Calculations on lanthanum oxyhydride (space group P4/nmm, No. 129) (at 600 K) with r2SCAN yield an a-axis lattice thermal conductivity of 5.7 W/m·K, a b-direction phonon thermal conductivity k_ph of 5.7 W/m·K and a lattice part of the thermal conductivity along c of 4.8 W/m·K. With r2SCAN, we obtain for LiMoRuGa (space group F-43m, No. 216) (at 600 K) (remark: metallic, and in good metals electrons carry most of the heat; the lattice part leaves out scattering by electrons, so may be too high) a lattice thermal conductivity of 11 W/m·K, an isotopically pure lattice thermal conductivity of 12 W/m·K, a phonon thermal conductivity for a grain size of 100 nm of 8.6 W/m·K, a phonon thermal diffusivity of 3.8 mm²/s, a volumetric heat capacity at constant volume of 2.95 MJ/(m³ K) and a specific-heat-weighted anharmonic phonon linewidth in percent of frequency of 1.5. With r2SCAN+rVV10, we obtain for ScPSe2S2 (space group P-1, No. 2) (at 300 K) an a-axis lattice thermal conductivity of 3.4 W/m·K, a b-direction phonon thermal conductivity k_ph of 2.4 W/m·K and a lattice part of the thermal conductivity along c of 0.84 W/m·K. Calculations on dysprosium cobaltite (space group Pnma, No. 62) (at 300 K) with r2SCAN+U yield an a-axis lattice thermal conductivity of 10 W/m·K, a b-direction phonon thermal conductivity k_ph of 10 W/m·K and a lattice part of the thermal conductivity along c of 10 W/m·K. Calculations on NbO2I (space group Pnma, No. 62) (at 300 K) with r2SCAN+rVV10 yield an a-axis lattice thermal conductivity of 1.2 W/m·K, a b-direction phonon thermal conductivity k_ph of 11 W/m·K and a lattice part of the thermal conductivity along c of 12 W/m·K. Calculations on Ba3MgUS6 (space group R-3c, No. 167) (at 300 K) with r2SCAN+rVV10 yield a lattice thermal conductivity of 2.1 W/m·K, an isotopically pure lattice thermal conductivity of 2.1 W/m·K, a phonon thermal conductivity for a grain size of 100 nm of 1.4 W/m·K, a phonon thermal diffusivity of 1.4 mm²/s, a volumetric heat capacity at constant volume of 1.48 MJ/(m³ K) and a specific-heat-weighted anharmonic phonon linewidth in percent of frequency of 2.4. With r2SCAN, we obtain for wurtz-stannite Cu2MnSiS4 (at 600 K) a lattice thermal conductivity of 2.1 W/m·K, an isotopically pure lattice thermal conductivity of 2.1 W/m·K, a phonon thermal conductivity for a grain size of 100 nm of 1.4 W/m·K, a phonon thermal diffusivity of 0.97 mm²/s, a volumetric heat capacity at constant volume of 2.17 MJ/(m³ K) and a specific-heat-weighted anharmonic phonon linewidth in percent of frequency of 6.0. Calculations on Ca2NiCoSi4O12 (space group C2, No. 5) (at 300 K) with r2SCAN+U yield a lattice thermal conductivity of 7.3 W/m·K, an isotopically pure lattice thermal conductivity of 7.3 W/m·K, a phonon thermal conductivity for a grain size of 100 nm of 5.3 W/m·K, a phonon thermal diffusivity of 2.9 mm²/s, a volumetric heat capacity at constant volume of 2.54 MJ/(m³ K) and a specific-heat-weighted anharmonic phonon linewidth in percent of frequency of 1.4. With r2SCAN+rVV10, we obtain for AlIrBr6 (space group C2, No. 5) (at 300 K) a lattice thermal conductivity of 4.6 W/m·K, an isotopically pure lattice thermal conductivity of 4.6 W/m·K, a phonon thermal conductivity for a grain size of 100 nm of 2.9 W/m·K, a phonon thermal diffusivity of 3.1 mm²/s, a volumetric heat capacity at constant volume of 1.48 MJ/(m³ K) and a specific-heat-weighted anharmonic phonon linewidth in percent of frequency of 0.96. With r2SCAN+rVV10, we obtain for 2H-MoTe2 (space group P63/mmc) (at 300 K) an a-axis lattice thermal conductivity of 26 W/m·K, a b-direction phonon thermal conductivity k_ph of 26 W/m·K and a lattice part of the thermal conductivity along c of 2.4 W/m·K. Experimentally, MoTe2 (P63/mmc) has a thermal conductivity of 19 W/(m K) (single crystal, in the basal plane, 300 K, beam-offset TDTR) and a thermal conductivity of 2.5 W/(m K) (single crystal, along c, 300 K, TDTR). With r2SCAN+U, we obtain for La2CoGaO6 (space group R-3, No. 148) (at 300 K) a lattice thermal conductivity of 3.3 W/m·K, an isotopically pure lattice thermal conductivity of 3.3 W/m·K, a phonon thermal conductivity for a grain size of 100 nm of 2.9 W/m·K, a phonon thermal diffusivity of 1.1 mm²/s, a volumetric heat capacity at constant volume of 2.90 MJ/(m³ K) and a specific-heat-weighted anharmonic phonon linewidth in percent of frequency of 3.0. Calculations on MgGa2GeN4 (space group I-42m) (at 300 K) with r2SCAN yield an a-axis lattice thermal conductivity of 89 W/m·K, a b-direction phonon thermal conductivity k_ph of 89 W/m·K and a lattice part of the thermal conductivity along c of 90 W/m·K. With r2SCAN, we obtain for SrZnB2O5 (space group C2, No. 5) (at 300 K) a lattice thermal conductivity of 3.1 W/m·K, an isotopically pure lattice thermal conductivity of 3.1 W/m·K, a phonon thermal conductivity for a grain size of 100 nm of 2.3 W/m·K, a phonon thermal diffusivity of 1.4 mm²/s, a volumetric heat capacity at constant volume of 2.26 MJ/(m³ K) and a specific-heat-weighted anharmonic phonon linewidth in percent of frequency of 3.8. With r2SCAN, we obtain for SrZnAsF (space group P4/nmm, No. 129) (at 300 K) an a-axis lattice thermal conductivity of 4.9 W/m·K, a b-direction phonon thermal conductivity k_ph of 4.9 W/m·K and a lattice part of the thermal conductivity along c of 3.0 W/m·K. Calculations on AgCuPS4 (space group I-4) (at 300 K) with r2SCAN (remark: metallic, and in good metals electrons carry most of the heat; the lattice part leaves out scattering by electrons, so may be too high) yield a lattice thermal conductivity of 1.3 W/m·K, an isotopically pure lattice thermal conductivity of 1.3 W/m·K, a phonon thermal conductivity for a grain size of 100 nm of 0.93 W/m·K, a phonon thermal diffusivity of 0.79 mm²/s, a volumetric heat capacity at constant volume of 1.69 MJ/(m³ K) and a specific-heat-weighted anharmonic phonon linewidth in percent of frequency of 4.0. With r2SCAN, we obtain for Y3Sb5O12 (space group I-43m, No. 217) (at 300 K) a lattice thermal conductivity of 1.7 W/m·K, an isotopically pure lattice thermal conductivity of 1.8 W/m·K, a phonon thermal conductivity for a grain size of 100 nm of 1.3 W/m·K, a phonon thermal diffusivity of 0.78 mm²/s, a volumetric heat capacity at constant volume of 2.13 MJ/(m³ K) and a specific-heat-weighted anharmonic phonon linewidth in percent of frequency of 4.4.